First-principles data

| formula | symmetry | functional | result | measured |
|---|---|---|---|---|
| orthorhombic PdAg | Pmmn | r²SCAN | colour CIELAB (L*) 80; colour CIELAB (a*) 0.00; colour CIELAB (b*) 3; colour CIELAB (C*) 3 | - |
| orthorhombic BaSe₃ | Cmcm | HSE | theoretical band gap 0.9 eV | BaSe3 (P-421m): band gap = 1.6 eV (powder, optical absorption edge) |
| B1 CrN | - | LAK | formation energy -0.8 eV/atom | formation enthalpy = -125 kJ/mol, or -0.648 eV/atom (face centred cubic) |
| triclinic SrRuF₆ | P1̄ | r²SCAN | formation energy -2.9 eV/atom | - |